Computed values

Crystal	Symmetry	Method	Result	experimental value
BaMoAsO6	P312	HSE06	calculated smallest direct gap 2.37 eV	-
FrAmSe₂	R3̄m	HSE06	calculated smallest direct gap 1.54 eV	-
CoTcF6	R-3	HSE06	calculated smallest direct gap 4.76 eV	-
C₁₇H₁₈N₂S₂	P1̄	r2SCAN+rVV10	calculated smallest direct gap 3.48 eV	-
Ba8Sn4S15	Pca21	r2SCANh	calculated smallest direct gap 3.01 eV	band gap 2.31 eV (orthorhombic)
Ca₃GeSe₂S₂	R3̄m	r2SCAN+rVV10	calculated smallest direct gap 2.20 eV	-
Ba₂YInTe₅	Cmc2₁	HSE06	calculated smallest direct gap 1.47 eV; theoretical density 5.58 g cm⁻³; energy relative to competing phases 2 meV/atom	band gap 1.36 eV (powder, diffuse reflectance)
NaBaZnInO₄	I4̄	r2SCANh	calculated smallest direct gap 2.86 eV; calculated E_g^SOC 2.86 eV; theoretical density 5.45 g cm⁻³; energy relative to competing phases 128 meV/atom	-
Eu2SI2	R-3m	HSE06	calculated smallest direct gap 1.78 eV	-
CsAgOsBr6	P312	r2SCAN+rVV10	calculated smallest direct gap 0.29 eV; calculated E_g^SOC 0.14 eV	-
AgCuMgF₆	P3̄1c	HSE06	calculated smallest direct gap 1.20 eV	-
BaPdUO₆	P3̄1c	r²SCAN	calculated smallest direct gap 1.64 eV; calculated E_g^SOC 1.35 eV	-